Calculated properties

Calculations on orthorhombic Ga7Zn2Y3 (space group Cmmm) with r2SCAN yield an elastic constant (C44) of 56.0 GPa, an elastic constant (C55) of 57.7 GPa and an elastic constant (C66) of 56.1 GPa.
Calculations on the (110) surface of NaGaO2 (space group I-42d) (5.5 Å film) with LDA yield a computed smallest direct gap of 2.438 eV.
With r2SCAN, we obtain for LiNb3O8 (space group Cm) (at 4 GPa) (remark: without LO-TO splitting) a top optical phonon of 983 cm-1.
With r²SCAN+rVV10 shifted to the HSE06 gap, we obtain for monoclinic arsenic dioxide (space group P21/m) a refractive index at 589 nm (at 41° from c) of 1.85, a refractive index at 589 nm (at 43° from a) of 1.92 and a refractive index at 589 nm (along b) of 2.14.
With r²SCAN+rVV10, we obtain for monoclinic InTl2RbBr4 (space group P2/m) an electron mass (along [101]) of 0.28 m_e, an electron mass (along b) of 0.28 m_e and an electron mass (along [10−1]) of 1.0 m_e.
With HSE06, we obtain for triclinic CuC3H6S3I (space group P-1) a computed least direct gap of 2.38 eV, a computed band gap with spin-orbit coupling of 2.05 eV and a computed least direct gap with spin-orbit coupling of 2.29 eV.
Calculations on the (001) facet of orthorhombic HfBaTe3 (space group Pnma) (outermost layer Te, subsurface Ba, from the bulk band edges) with r²SCAN+rVV10 yield a surface ionization energy of 4.19 eV.
With PBEsol, we obtain for Fe substituting for Ni (next to 4 Co, 4 Ir and 4 Ni) in MoIrCo3Ni3 (space group P-4m2) (1 in 12) a density of states within about 0.4 eV of the Fermi level of 1.301 states/eV per atom, a spin polarisation near the Fermi level of -14.37 %, a net spin moment of the cell of 16.04 μB and a largest spin moment on one atom of 2.202 μB.
Calculations on tetragonal CaBaTe4 (space group P4/nbm) with r²SCAN+rVV10 yield an energy above hull of 34 meV/atom, a cohesive energy of 3.74 eV/atom, a density of 5.50 g/cm³ and a formation energy with spin-orbit coupling of -1.324 eV/atom.
Calculations on rhombohedral SnAg2SrBr6 (space group R-3) with r²SCAN+rVV10 yield an energy above hull of 53 meV/atom, a cohesive energy of 3.16 eV/atom, a density of 4.79 g/cm³ and a formation energy with spin-orbit coupling of -1.091 eV/atom.
With r²SCAN+rVV10 with HSE06 band edges, we obtain for H_i in olivine-type Ca2SiSe4 a zero phonon line (electron capture at charge 0) of 2.07 eV, a relaxation energy (electron capture at charge 0) of 0.61 eV, a mean phonon energy (electron capture at charge 0) of 38 meV, a classical barrier to nonradiative capture (electron capture at charge 0) of 0.87 eV, an emission peak if radiative (electron capture at charge 0) of 1.46 eV and an emission width at 300 K (electron capture at charge 0) of 0.45 eV.
Calculations on orthorhombic Zn2MgCa2 (space group Immm) with r2SCAN yield a plasma frequency of 5.03 eV, a rms Fermi velocity of 6.93 ×10⁵ m/s, a resistivity times mean free path of 14.4 ×10⁻¹⁶ Ω m², a lowest plasma frequency of 3.78 eV, a highest plasma frequency of 5.61 eV and a resistivity times mean free path along best axis of 11.9 ×10⁻¹⁶ Ω m².
Calculations on V_Te in trigonal SnBi4Te7 (space group P-3m1) (site 2d at 1/3 2/3 0.65, in the growth that favours it most) with r²SCAN+rVV10 with HSE06 band edges (remark: further charges may be stable) yield a formation energy with Fermi level at valence band top (charge 0) of 1.32 eV.
Calculations on Tl3Tb2SbSe6 (space group C2/m) with r²SCAN+rVV10 (remark: 4f levels left out) yield an energy above hull of 3 meV/atom, a density of 7.40 g/cm³ and a formation energy with spin-orbit coupling of -1.166 eV/atom.
With r2SCAN, we obtain for orthorhombic Mn2Sr2O4Se (space group Pnma) (at 600 K) a frequency below which heat is carried (50%) of 46 cm-1 and a frequency below which heat is carried (90%) of 425 cm-1.
Calculations on orthorhombic In3Co3Ir3HfLu2 (space group Imm2) with r2SCAN (remark: not the ground state) yield a density of states within about 0.4 eV of the Fermi level of 0.532 states/eV per atom, a spin polarisation near the Fermi level of -10.42 %, a highest zone-centre vibration of the computed cell of 190.0 cm⁻¹, a largest spin moment on one atom of 1.321 μB and an energy of mixing from LuIrCoIn and HfIrCoIn in the F-43m structure of -39.51 meV/atom.
Calculations on hexagonal Sn3Pt2 (space group P63/mmc) with r2SCAN yield a colour CIELAB (L*) of 81, a colour CIELAB (a*) of -1, a colour CIELAB (b*) of -5 and a colour CIELAB (C*) of 5.
Calculations on orthorhombic Ba2GeS4 (space group Ama2) with HSE06 yield a computed least direct gap of 3.89 eV and a computed band gap with spin-orbit coupling of 3.66 eV.
With MACE-MPA-0 (machine-learned potential), we obtain for tetragonal dizirconium silicide (space group I4/mcm) (+1.5% uniaxial strain along [001]) a volume of 19.5 Å³/atom. In experiments on unstrained Zr2Si (I4/mcm), the volume is 19.39 Å³/atom (diffraction).
Calculations on the (As_Si–B_Si) defect complex in low quartz (silica) with PBE0 yield a transition level above valence band (+1/0) of 1.11 eV.
With r2SCAN, we obtain for tetragonal Zn2PdLa3 (space group P4/mmm) a bulk modulus of 56 GPa.
Calculations on B2 cobalt monosilicide (-0.5% uniaxial strain along [001]) with MS0 yield a computed band gap of 0.00 eV.
With r2SCAN, we obtain for hexagonal GaTi4MgN2 (space group P-6m2) a states at the Fermi level per eV per atom of its element (Ti 3d) of 0.93, a states at the Fermi level per eV per atom of its element (Ga 4s) of 0.014, a states at the Fermi level per eV per atom of its element (Ga 4p) of 0.12 and a states at the Fermi level per eV per atom of its element (N 2p) of 0.039.
Calculations on alpha-GeTe (space group R3m) with r²SCAN+rVV10, Reuss's bound at 300 K yield a Reuss bulk modulus at 300 K by r2SCAN of 31.8 GPa. When GeTe (R3m) is measured, the bulk modulus is 36.7 GPa (resonant ultrasound spectroscopy at room temperature).
Calculations on the (111) facet of rocksalt yttrium monotelluride (outermost layer a half-occupied layer of Te, subsurface Y) with r²SCAN+rVV10 yield a surface energy of 0.97 J/m2.
With HSE06, we obtain for the (Al_Zn–Cl_Se) defect complex in zinc selenide (remark: the host may rearrange around Al_Zn–Cl_Se(0)) a transition level above valence band (+2/0) of 2.07 eV and a transition level below conduction band (+2/0) of 0.35 eV.
Calculations on cubic Bi2Rh3S2 (space group I213) with r2SCAN yield an energy of formation of -0.41 eV/atom.
With r²SCAN with spin–orbit coupling, we obtain for cubic potassium hexafluorobismuthate (space group Ia-3) a r2SCAN gap with the coupling of 3.96 eV.
With r²SCAN+rVV10, we obtain for In0.17As0.21Te0.09Se0.53 glass (remark: a learned potential made the glass; this method failed its lab check; its conductivities tend to be low) a Allen-Feldman thermal conductivity (600 K) of 0.165 W/(m K).
Calculations on rhombohedral Cd2Mg2KSb3 (space group R-3m) with r²SCAN+D4+SOC yield a volume of 30.2 Å³/atom.
With r²SCAN+rVV10, we obtain for rhombohedral TiCrMn2Te6 (space group R3) a mean Bader charge (Mn) of 0.95 e, a mean Bader charge (Cr) of 0.98 e, a mean Bader charge (Ti) of 1.45 e and a mean Bader charge (Te) of -0.72 e.
Calculations on rhombohedral K2TiI6O18 (space group R-3) with HSE06 yield an electronic permittivity of 3.88, a refractive index of 1.97, a birefringence of 0.023, a reflectance below the gap of 0.107 and an electronic polarisability of 49.0 Å³ per formula unit.